{"compound": "In7Ba2Si", "space_group": "P-4m2", "method": "r2SCAN", "colour CIELAB (L*)": 81, "colour CIELAB (a*)": 1, "colour CIELAB (b*)": -3, "colour CIELAB (C*)": 4}
{"compound": "magnesium germanium nitride", "space_group": "I-42d", "method": "HSE06", "calculated least direct gap [eV]": 3.96, "calculated band gap with spin-orbit coupling [eV]": 3.96, "measured": "MgGeN2 (Pna21): band gap 4.28 eV (film, optical transmittance)"}
{"compound": "CeThZr4N8", "space_group": "Amm2", "system": "(113) surface", "method": "r2SCAN", "surface energy [J/m²]": 1.5}
{"compound": "InTa3", "space_group": "P4/mmm", "method": "r2SCAN", "field gradient Vzz (In) [×10²¹ V/m²]": -3.83, "field gradient's asymmetry (In)": 0.00, "quadrupole coupling size (In) [MHz]": 71.6, "highest NQR line (In) [MHz]": 11.9}